Calculations on Ca2Co12Si7 (space group P-6) with DFT-r2SCAN yield a distance to the convex hull of 48 meV per atom, an E_coh per atom of 4.81 eV atom⁻¹, a N(E_F) of 0.39 per eV per atom, a γ_band of 19.1 mJ/(mol K²) and a crystallographic density D_x of 6.28 g/cm3.
Calculations on Al2Li2PdPtSc2 (space group P-4m2) with DFT-r2SCAN yield a distance to the convex hull of 0.0 meV per atom, an E_coh per atom of 4.33 eV atom⁻¹, a N(E_F) of 0.73 per eV per atom, a γ_band of 13.76 mJ/(mol K²), a crystallographic density D_x of 6.01 g/cm3 and a DFT+SOC formation energy of -0.805 eV atom⁻¹.
Calculations on Pt2AgSn4 (space group R-3m) with DFT-r2SCAN yield a distance to the convex hull of 16 meV per atom, an E_coh per atom of 4.26 eV atom⁻¹, a N(E_F) of 0.34 per eV per atom, a γ_band of 5.67 mJ/(mol K²), a crystallographic density D_x of 10.39 g/cm3 and a DFT+SOC formation energy of -0.346 eV atom⁻¹.
Calculations on AuCaZn2 (space group Cmcm) with DFT-r2SCAN yield a distance to the convex hull of 36 meV per atom, an E_coh per atom of 2.60 eV atom⁻¹, a N(E_F) of 0.48 per eV per atom, a γ_band of 4.56 mJ/(mol K²), a crystallographic density D_x of 7.87 g/cm3 and a DFT+SOC formation energy of -0.504 eV atom⁻¹.
Calculations on lithium hexafluoroarsenate (LiAsF6) (space group R-3) with DFT-r2SCAN yield a S_vib(50 K) of 15.2 J/(mol K), a S_vib(100 K) of 47.2 J/(mol K), a S_vib(200 K) of 112.0 J/(mol K), a S_vib(298 K) of 168.0 J/(mol K), a S_vib(600 K) of 288.0 J/(mol K) and a S_vib(1000 K) of 384.8 J/(mol K). In experiments on LiAsF6 (R-3), the standard entropy is 173.4 J/(mol K) (298.15 K, adiabatic calorimetry).
Calculations on Ce2KSe3 (space group P63/mmc) with r2SCAN+rVV10 yield a distance to the convex hull of 18 meV per atom, an E_coh per atom of 5.00 eV atom⁻¹, a N(E_F) of 0.39 per eV per atom, a γ_band of 5.52 mJ/(mol K²) and a crystallographic density D_x of 5.18 g/cm3.
With DFT-r2SCAN, we obtain for Hf4N8Sc3Ta (space group R-3m) a distance to the convex hull of 48 meV per atom, an E_coh per atom of 7.19 eV atom⁻¹, a N(E_F) of 0.26 per eV per atom, a γ_band of 9.6 mJ/(mol K²), a crystallographic density D_x of 10.47 g/cm3 and a DFT+SOC formation energy of -1.950 eV atom⁻¹.
Calculations on MnNi2Te3 (space group P21/m) with r2SCAN+rVV10 yield a distance to the convex hull of 49 meV per atom, an E_coh per atom of 3.75 eV atom⁻¹, a N(E_F) of 0.62 per eV per atom, a γ_band of 8.76 mJ/(mol K²), a crystallographic density D_x of 6.98 g/cm3 and a DFT+SOC formation energy of -0.274 eV atom⁻¹.
Calculations on LaMg2Y3 (space group P4/mmm) with DFT-r2SCAN yield a distance to the convex hull of 28 meV per atom, an E_coh per atom of 3.34 eV atom⁻¹, a N(E_F) of 1.01 per eV per atom, a γ_band of 14.28 mJ/(mol K²) and a crystallographic density D_x of 4.14 g/cm3.
Calculations on Se8SiV4 (space group F-43m) with PBEsol+DMFT yield a Sommerfeld coefficient γ of 75.19 mJ/(mol K²).
Calculations on AgAu2Zn4 (space group R-3m) with DFT-r2SCAN yield a distance to the convex hull of 0.0 meV per atom, an E_coh per atom of 2.40 eV atom⁻¹, a N(E_F) of 0.27 per eV per atom, a γ_band of 4.48 mJ/(mol K²), a crystallographic density D_x of 10.93 g/cm3 and a DFT+SOC formation energy of -0.188 eV atom⁻¹.
Calculations on beta-CuNa2O7P2 with DFT-r2SCAN yield a constant-volume heat capacity at 50 K of 35 J/(mol K), a constant-volume heat capacity at 100 K of 91 J/(mol K), a constant-volume heat capacity at 200 K of 163 J/(mol K), a constant-volume heat capacity at 298 K of 204 J/(mol K), a constant-volume heat capacity at 600 K of 262 J/(mol K) and a constant-volume heat capacity at 1000 K of 284 J/(mol K).
With DFT-r2SCAN, we obtain for palladium(III) oxide (Pd2O3) (space group Cmmm) a distance to the convex hull of 0.0 meV per atom, an E_coh per atom of 3.85 eV atom⁻¹, a N(E_F) of 0.30 per eV per atom, a γ_band of 3.50 mJ/(mol K²) and a crystallographic density D_x of 7.62 g/cm3.
Calculations on LaMg2N4Ta (space group Pmn21) with DFT-r2SCAN yield a S_vib(50 K) of 12.8 J/(mol K), a S_vib(100 K) of 40.8 J/(mol K), a S_vib(200 K) of 102.4 J/(mol K), a S_vib(298 K) of 156.8 J/(mol K), a S_vib(600 K) of 275.2 J/(mol K) and a S_vib(1000 K) of 372.0 J/(mol K).
With r2SCAN+rVV10, we obtain for As4NbSr3 (space group Pnma) a distance to the convex hull of 89 meV per atom, an E_coh per atom of 4.19 eV atom⁻¹, a N(E_F) of 0.11 per eV per atom, a γ_band of 2.00 mJ/(mol K²) and a crystallographic density D_x of 4.87 g/cm3.
Calculations on Si2OS3 (space group P-31m) with a learned potential, harmonic, at constant volume, without any electrons' part, on a structure that the potential relaxed and DFT didn't yield a harmonic heat capacity at 298 K by a learned potential of 112.8 J/(mol K).